Ce33Fe13B18C34 (Im-3m, Z = 2, 150 K, diffraction) | measured | unit cell volume 2891 Å³, or 14.75 Å³ per atom
CdIn2Se4 (tetragonal pseudocubic, P-42m, Z = 1, cell with a = c, XRD) | measured | unit cell volume 196.6 Å³, or 28.09 Å³ per atom
C4H4BrN (C2/m, Z = 4, 295 K, diffraction) | measured | unit cell volume 490.8 Å³, or 12.27 Å³ per atom
RbIO4 (scheelite type, I41/a, Z = 4) | measured | unit cell volume 449.1 Å³, or 18.71 Å³ per atom